First-principles data

compound & space group & case & functional & remark & result & expt. \\
\hline
cubic Rb$_2$BiNbO$_6$ & #225 & - & DFT-PBEsol & - & Poisson's ratio (Voigt–Reuss–Hill average) 0.214; longitudinal acoustic velocity (polycrystalline average) 6.393 km/s; S-wave velocity of the polycrystalline material 3.857 km/s; Debye temperature from elastic constants 527.3 K & - \\
rock-salt NaBr & - & - & LAK & - & Poisson's ratio (Voigt–Reuss–Hill average) 0.239 & Poisson's ratio 0.254 (rock salt, 300 K, Hill average of single-crystal elastic constants, ultrasonic pulse) \\
C15 HfW$_2$ & #227 & - & DFT-PBEsol & - & Poisson's ratio (Voigt–Reuss–Hill average) 0.318; longitudinal acoustic velocity (polycrystalline average) 4.670 km/s; S-wave velocity of the polycrystalline material 2.415 km/s; Debye temperature from elastic constants 307.9 K & - \\
B2 IrAl & - & - & DFT-PBE & - & Poisson's ratio (Voigt–Reuss–Hill average) 0.327; longitudinal acoustic velocity (polycrystalline average) 5.160 km/s; S-wave velocity of the polycrystalline material 2.618 km/s; Debye temperature from elastic constants 365.0 K & - \\
hawleyite (CdS) & - & - & PET-OMAD-S (machine-learned potential) & - & Poisson's ratio (Voigt–Reuss–Hill average) 0.374; longitudinal acoustic velocity (polycrystalline average) 4.114 km/s; S-wave velocity of the polycrystalline material 1.846 km/s; Debye temperature from elastic constants 212.7 K & CdS (P63mc): Debye temperature 210 K (300 K); CdS (hexagonal, P63mc): Poisson's ratio 0.38 (polycrystal, 293 K); CdS (hexagonal, class 6mm, P63mc): transverse speed of sound 1800 m/s (piezoelectrically stiffened shear mode v4D); CdS (wurtzite, P63mc): longitudinal speed of sound 4.24 km/s \\
RbO3I & R3m & - & DFT-PBEsol & doubtful: two programs disagree under PBEsol & Poisson's ratio (Voigt–Reuss–Hill average) 0.230 & - \\
Ge & - & - & DFT-PBEsol & - & Poisson's ratio (Voigt–Reuss–Hill average) 0.218; longitudinal acoustic velocity (polycrystalline average) 5.005 km/s; S-wave velocity of the polycrystalline material 3.005 km/s; Debye temperature from elastic constants 347.9 K & Poisson's ratio 0.278 (close to -s12/s11, cube-axis value), longitudinal speed of sound 5400 m/s (low frequency), transverse speed of sound 3.26 km/s, Debye temperature 374 K (diamond, 300 K) \\
rock-salt CsCl & Fm-3m & - & DFT-PBE & - & Poisson's ratio (Voigt–Reuss–Hill average) 0.286; longitudinal acoustic velocity (polycrystalline average) 2.550 km/s; S-wave velocity of the polycrystalline material 1.396 km/s; Debye temperature from elastic constants 130.9 K & CsCl (CsCl structure, Pm-3m): Debye temperature 174 K (0 K, calorimetric, low-temperature limit, low-temperature specific heat); CsCl (CsCl type, Pm-3m): longitudinal speed of sound 2.809 km/s (298 K, Hill average from single-crystal constants, ultrasonic pulse), transverse speed of sound 1.576 km/s (293 K, Hill average from single-crystal constants, ultrasonic pulse); CsCl (Pm-3m): Poisson's ratio 0.27 \\
NaH & Fm-3m & - & DFT-PBEsol & - & Poisson's ratio (Voigt–Reuss–Hill average) 0.170; longitudinal acoustic velocity (polycrystalline average) 5.955 km/s; S-wave velocity of the polycrystalline material 3.756 km/s; Debye temperature from elastic constants 513.6 K & - \\
cubic Li$_3$Sb & - & +0.8% strain applied along the [110] axis & DFT-PBEsol & - & Poisson's ratio (Voigt–Reuss–Hill average) 0.178; longitudinal acoustic velocity (polycrystalline average) 4.499 km/s; S-wave velocity of the polycrystalline material 2.817 km/s; Debye temperature from elastic constants 358.2 K & - \\
rock-salt LiCl & Fm-3m & - & DFT (LDA) & - & Poisson's ratio (Voigt–Reuss–Hill average) 0.225; longitudinal acoustic velocity (polycrystalline average) 5.816 km/s; S-wave velocity of the polycrystalline material 3.463 km/s; Debye temperature from elastic constants 459.9 K & Poisson's ratio 0.217 (rock salt, 300 K, Hill average of single-crystal constants, ultrasonic pulse), longitudinal speed of sound 5.26 km/s (298 K), transverse speed of sound 3.108 km/s (rock salt, 300 K, Hill average of single-crystal constants, ultrasonic pulse), Debye temperature 422 K (calorimetric, limit T to 0 K) \\
zinc-blende SnGe & - & - & DFT-PBEsol & - & Poisson's ratio (Voigt–Reuss–Hill average) 0.259; calculated Vickers hardness (empirical relation) 4.610 GPa; longitudinal acoustic velocity (polycrystalline average) 4.101 km/s; S-wave velocity of the polycrystalline material 2.340 km/s; Debye temperature from elastic constants 253.5 K & - \\
B1 RbCl & - & - & PBE+D3(BJ) & - & Poisson's ratio (Voigt–Reuss–Hill average) 0.281; longitudinal acoustic velocity (polycrystalline average) 3.170 km/s; S-wave velocity of the polycrystalline material 1.748 km/s; Debye temperature from elastic constants 175.1 K & Poisson's ratio 0.29 (cubic, polycrystal, 293 K), longitudinal speed of sound 3.07 km/s (rock salt, 298 K, Hill average from single-crystal stiffnesses, ultrasonic pulse), transverse speed of sound 1.65 km/s (298 K), Debye temperature 165 K (calorimetric, low-temperature limit) \\
rock-salt PbSe & Fm-3m & - & DFT-PBE & - & Poisson's ratio (Voigt–Reuss–Hill average) 0.256; longitudinal acoustic velocity (polycrystalline average) 3.248 km/s; S-wave velocity of the polycrystalline material 1.860 km/s; Debye temperature from elastic constants 198.1 K & Poisson's ratio 0.29 (300 K, from measured sound speeds, ultrasonic pulse-echo), longitudinal speed of sound 3220 m/s (NaCl type), transverse speed of sound 1750 m/s (300 K, ultrasonic pulse-echo), Debye temperature 144 K \\
fluorite CdF2 & Fm-3m & - & DFT-PBEsol & - & Poisson's ratio (Voigt–Reuss–Hill average) 0.368; longitudinal acoustic velocity (polycrystalline average) 4.857 km/s; S-wave velocity of the polycrystalline material 2.217 km/s; Debye temperature from elastic constants 315.9 K & Poisson's ratio 0.36 (fluorite, 295 K, Hill average of single-crystal constants, ultrasonic pulse), longitudinal speed of sound 4.838 km/s (fluorite, 295 K, Hill average of single-crystal constants, ultrasonic pulse), transverse speed of sound 2.274 km/s (fluorite, 295 K, Hill average of single-crystal constants, ultrasonic pulse), Debye temperature 321.9 K (fluorite, 295 K, from elastic constants, Hill average of single-crystal constants, ultrasonic pulse) \\
antifluorite Rb$_2$S & #225 & at p = 4 GPa & DFT-PBEsol & - & Poisson's ratio (Voigt–Reuss–Hill average) 0.398; longitudinal acoustic velocity (polycrystalline average) 3.542 km/s; S-wave velocity of the polycrystalline material 1.458 km/s; Debye temperature from elastic constants 154.6 K & - \\
cubic K$_2$S & #225 & - & DFT-PBEsol & - & Poisson's ratio (Voigt–Reuss–Hill average) 0.286; longitudinal acoustic velocity (polycrystalline average) 4.250 km/s; S-wave velocity of the polycrystalline material 2.326 km/s; Debye temperature from elastic constants 240.8 K & - \\
alpha-Sn & Fd-3m & - & DFT-PBEsol & - & Poisson's ratio (Voigt–Reuss–Hill average) 0.280; calculated Vickers hardness (empirical relation) 3.263 GPa; longitudinal acoustic velocity (polycrystalline average) 3.543 km/s; S-wave velocity of the polycrystalline material 1.959 km/s; Debye temperature from elastic constants 198.6 K & Debye temperature 210 K (gray); Sn (I41/amd): Poisson's ratio 0.33 (293 K, annealed), Knoop hardness 7.2 kgf/mm² (polycrystal, 25 g load), longitudinal speed of sound 3320 m/s (298 K, rolled), transverse speed of sound 1600 m/s (polycrystal) \\
L12 YPt$_3$ & #221 & - & DFT-r2SCAN & - & Poisson's ratio (Voigt–Reuss–Hill average) 0.315; longitudinal acoustic velocity (polycrystalline average) 4.220 km/s; S-wave velocity of the polycrystalline material 2.193 km/s; Debye temperature from elastic constants 283.1 K & - \\
rock-salt PbTe & #225 & - & DFT-PBE & - & Poisson's ratio (Voigt–Reuss–Hill average) 0.241; longitudinal acoustic velocity (polycrystalline average) 3.007 km/s; S-wave velocity of the polycrystalline material 1.756 km/s; Debye temperature from elastic constants 176.8 K & Poisson's ratio 0.26, longitudinal speed of sound 2900 m/s (NaCl type), transverse speed of sound 1.6 km/s (NaCl type), Debye temperature 136 K (from elastic constants, ultrasonic wave velocity) \\
CsCl-type TiFe & - & - & PET-OMAD-S (machine-learned potential) & - & Poisson's ratio (Voigt–Reuss–Hill average) 0.294; longitudinal acoustic velocity (polycrystalline average) 6.618 km/s; S-wave velocity of the polycrystalline material 3.576 km/s; Debye temperature from elastic constants 513.3 K & Debye temperature 529 K (CsCl type, Mossbauer lattice temperature from 78-295 K slope, bare Fe atom mass assumed, 57Fe Mossbauer recoil-free fraction) \\
LiMgAs & F-43m & - & DFT-PBEsol & - & Poisson's ratio (Voigt–Reuss–Hill average) 0.196; longitudinal acoustic velocity (polycrystalline average) 5.716 km/s; S-wave velocity of the polycrystalline material 3.514 km/s; Debye temperature from elastic constants 429.5 K & - \\
rock-salt SnSe & Fm-3m & - & PET-OMAD-S (machine-learned potential) & - & Poisson's ratio (Voigt–Reuss–Hill average) 0.325; longitudinal acoustic velocity (polycrystalline average) 3.720 km/s; S-wave velocity of the polycrystalline material 1.895 km/s; Debye temperature from elastic constants 212.6 K & SnSe (Pnma): transverse speed of sound 1.25 km/s (ultrasonic pulse echo); SnSe (orthorhombic Pnma): Debye temperature 206 K (single crystal, calorimetric, heat capacity); SnSe (α, Pnma): Poisson's ratio 0.22, longitudinal speed of sound 2717 m/s, or 2.717 km/s \\
L12 TiPd$_3$ & #221 & - & DFT-PBEsol & - & Poisson's ratio (Voigt–Reuss–Hill average) 0.292; longitudinal acoustic velocity (polycrystalline average) 5.697 km/s; S-wave velocity of the polycrystalline material 3.086 km/s; Debye temperature from elastic constants 421.0 K & - \\